EuAl2Si2 (P-3m1): theory against experiment

Lattice constant a. Calculations give 4.192 Å with GGA-PBE and 4.161 Å with GGA-PBEsol. Experiment gives 4.181 Å (powder, X-ray diffraction), 4.18 Å (295 K, powder X-ray diffraction) and 4.178 Å (single crystal, 298 K, single-crystal X-ray diffraction).

Volume. Calculations give 21.32 Å³/atom with GGA-PBE, 21.45 Å³/atom with r²SCAN, 21.49 Å³/atom with PET-OMat-S (machine-learned potential) and 20.57 Å³/atom with GGA-PBEsol. In the lab it is 21.98 Å³/atom (293 K, diffraction).